Calculated properties

Compound & Symmetry & Case & Functional & Remark & Result & experiment \\
\hline
monoclinic ZrSnO$_{4}$ & No. 13 & - & AFQMC on the volume (with the RPA's size correction and r²SCAN's curve) & - & V$_{AFQMC}$ 11.99 Å^3/atom; auxiliary-field QMC bulk modulus B 162.5 GPa & - \\
hexagonal Ca$_{2}$In & No. 194 & - & r2SCAN & - & V$_{zz}$(In) 9.87 ×10²¹ V/m²; EFG asymmetry (In) 0.00; magnitude of e²qQ/h at the In site 184 MHz; highest nuclear quadrupole resonance frequency of indium 30.7 MHz & - \\
Sc4SbS2 & Cmcm & - & r2SCAN & - & density of states within about 0.4 eV of the Fermi energy 0.547 states/eV per atom & - \\
tetragonal Mo$_{2}$CrB$_{2}$ (100) & No. 127 & terminated by half a layer of Cr, with B beneath & r2SCAN & - & half the trace of the surface stress tensor (tensile positive) 3.1 N/m & - \\
AgSbF6 & P-31c & - & r²SCAN shifted to the HSE06 gap & - & ordinary refractive index at 589 nm 1.50; index of refraction for c-polarized light (589 nm) 1.52 & - \\
rhombohedral CaPb(BO$_{3}$)$_{2}$ & No. 148 & - & r²SCAN + SOC & - & valence-band spin-splitting energy 0.00 meV; VB spin-splitting coefficient α 0.00 eV Å; spin-orbit-induced spin splitting in the conduction band 0.00 meV; conduction-band spin-splitting constant α 0.00 eV Å & - \\
monoclinic K$_{2}$ThCl$_{8}$ & No. 12 & - & r²SCAN+rVV10 & - & electron DOS effective mass 16 mₑ; electron effective density of states (Nc) at 300 K 1.6e+21 per cm³; spacing of the two lowest CBs 1.61 eV; hole eff. mass 5.2 mₑ; valence-band density-of-states effective mass 4.9 mₑ; valence band effective density of states N$_{v}$ at 300 K 2.7e+20 per cm³ & - \\
rhombohedral NbSeI & No. 160 & - & r²SCAN+rVV10 & - & electron DOS effective mass 4.0 mₑ; electron effective density of states (Nc) at 300 K 2e+20 per cm³; separation between the lowest conduction band and the next one of the same spin 0.13 eV; energy offset to the CBM of the other spin channel 0.16 eV; hole eff. mass 13 mₑ; valence-band density-of-states effective mass 12 mₑ & - \\
hexagonal NaAuTe & No. 194 & - & r²SCAN+rVV10 & - & reflectance at a wavelength of 450 nm 32 %; reflectance at a wavelength of 550 nm 28 %; reflectance at a wavelength of 633 nm 27 %; reflectance at a wavelength of 650 nm 27 % & - \\
takedaite (Ca$_{3}$(BO$_{3}$)$_{2}$) & - & point defect Ca$_{i}$, under the most favorable growth conditions for the defect & r²SCAN with HSE06 band edges & further charges may be stable & defect formation energy E^f for a mid-gap Fermi level 3.07 eV & - \\
hexagonal SrAuGa & No. 194 & - & r2SCAN & - & luminous transmittance T$_{lum}$ for a 10 nm thin film 42 %; bandwidth of hyperbolic dispersion 0.00 eV; mean imaginary part of the interband dielectric function from 800 to 2500 nm 16 & - \\
Ba3SnCl8 & I4/mmm & - & r²SCAN+rVV10 & - & effective hole mass parallel to the ab plane 1.3 mₑ; hole effective mass along c 24 mₑ & - \\
orthorhombic NaAlO$_{2}$ (100) & No. 33 & O-terminated, with NaAl beneath, from the bulk band edges & r2SCAN & - & conduction band minimum below the vacuum level 1.75 eV & - \\
rhombohedral ZnTiF$_{6}$ & No. 148 & point defect F$_{i}$ & r²SCAN with HSE06 band edges & - & E$_{ZPL}$ (electron capture, initial charge 0) 4.18 eV; structural relaxation energy after a defect of charge 0 captures an electron 2.51 eV; mean phonon energy ħω for electron capture at q = 0 61 meV; Huang–Rhys factor (lower bound) for electron capture in the 0 charge state 40.8; classical energy barrier to non-radiative electron capture by the defect in charge state 0 0.28 eV; emission peak energy for radiative electron capture in charge state 0 1.67 eV & - \\
monoclinic NaO$_{2}$Cl (010) & No. 15 & 12.9 Å thick layer & HSE06 & - & computed band-gap energy 4.32 eV & - \\
rhombohedral Mg$_{3}$Sb$_{2}$ & No. 167 & - & r²SCAN+rVV10 & - & cell volume per atom 27.2 Å^3/atom & Mg3Sb2 (P-3m1): volume 26.18 Å³/atom (diffraction) \\
monoclinic KLaTi$_{2}$O$_{6}$ & No. 12 & - & HSE06 & - & computed min. direct gap 5.201 eV; harmonic mean of the directional hole effective masses 1.371 mₑ & - \\
β-NaN$_{3}$(01$\bar{1}$2) covered by tetragonal Sn(101) & - & - & r²SCAN+rVV10 with HSE06 band edges & this method failed a lab check: a barrier's change between two metals on one substrate & Φ$_{Bn}$ 2.92 eV; Φ$_{Bp}$ 2.31 eV & - \\
cubic GaAs(111)B with a rhombohedral SmSI(0001) overlayer, fit 2 & - & - & r²SCAN+rVV10 & - & W$_{sep}$ 0.193 J/m²; shortest distance across the interface 2.96 angstrom; interface dipole potential step ΔV -0.842 eV & - \\
Ba3Ti2O3S4 & P63 & - & HSE06 & - & computed band-gap energy 2.09 eV & - \\
SrV4O9 & P4/n & at 300 K & r²SCAN+U & - & ω at 50% κ$_{ph}$ accumulation 59 1/cm; ω at 90% κ$_{ph}$ accumulation 253 1/cm & - \\
rhombohedral Ir$_{2}$Cu$_{3}$ & No. 166 & - & r2SCAN & - & reflectance at a wavelength of 450 nm 67 %; reflectance at a wavelength of 550 nm 70 %; reflectance at a wavelength of 633 nm 73 %; reflectance at a wavelength of 650 nm 73 % & - \\
tetragonal Pt$_{4}$Ni$_{3}$Pd$_{3}$Cu$_{2}$ & No. 139 & - & PBEsol+DMFT & - & largest paramagnetic-state d-shell local moment at long times 0.467 Bohr magnetons; largest instantaneous d-shell moment m$_{inst}$ 1.058 Bohr magnetons; quasiparticle mass enhancement 1.612 & - \\
orthorhombic CuGaO$_{2}$ & No. 33 & - & r2SCAN & - & effective mass of electrons along the crystallographic b axis 0.44 mₑ; conduction-band effective mass along c 1.2 mₑ; electron mass parallel to the a-axis 1.2 mₑ & - \\
trigonal Ti$_{3}$Ni$_{4}$Zn$_{2}$ & No. 164 & - & r2SCAN & - & density of electronic states at ε$_{F}$ 0.70 per eV per atom & - \\
NaYAt4 & P2/m & - & r²SCAN+rVV10 & - & exfoliation energy 12.6 meV/Å^2; per-atom exfoliation energy 74 meV atom⁻¹; monolayer ionization energy 6.08 eV; electron affinity E$_{EA}$ of the free-standing monolayer 3.78 eV & - \\
hexagonal Mo$_{15}$S$_{19}$ & No. 176 & dilute Cr solute & r2SCAN & it replaces Mo & enthalpy of dissolution per solute atom at saturation 0.32 eV; solute-induced volume change 0.1 Å³ per solute atom; magnetic moment m of the solute 2.2 Bohr magnetons & - \\
orthorhombic VAlGe & No. 43 & - & r2SCAN & - & elastic constant C$_{11}$ 266 GPa; elastic constant C$_{12}$ 64.6 GPa; elastic constant C$_{13}$ 21.3 GPa; elastic constant C$_{22}$ 329 GPa; elastic constant C$_{23}$ 14.8 GPa; elastic constant C$_{33}$ 282 GPa & - \\
2H-WSe$_{2}$ & - & O$_{Se}$-Mo$_{W}$ pair & HSE06 & shallow levels aren't counted & only stable defect charge 0 e & - \\
trigonal RbZr$_{4}$O$_{2}$N$_{3}$ & No. 164 & - & r2SCAN & - & E$_{form}$ -2.22 eV atom⁻¹ & - \\
Mn2Fe2IrPtAl2 & P-4m2 & - & r2SCAN & - & electron occupation of the 3d subshell per manganese atom 5.6; centre of gravity of the occupied Mn 3d states with respect to the Fermi energy -3.04 eV; electron occupation of the 3d subshell per iron atom 6.8; centre of gravity of the occupied Fe 3d states with respect to the Fermi energy -2.43 eV; electron occupation of the 5d subshell per iridium atom 8.2; centre of gravity of the occupied Ir 5d states with respect to the Fermi energy -3.40 eV & - \\
monoclinic GeSCl & No. 8 & - & r²SCAN+rVV10 & - & electron DOS effective mass 1.4 mₑ; electron effective density of states (Nc) at 300 K 4e+19 per cm³; spacing of the two lowest CBs 1.62 eV; hole eff. mass 1.4 mₑ; valence-band density-of-states effective mass 2.4 mₑ; valence band effective density of states N$_{v}$ at 300 K 9.1e+19 per cm³ & - \\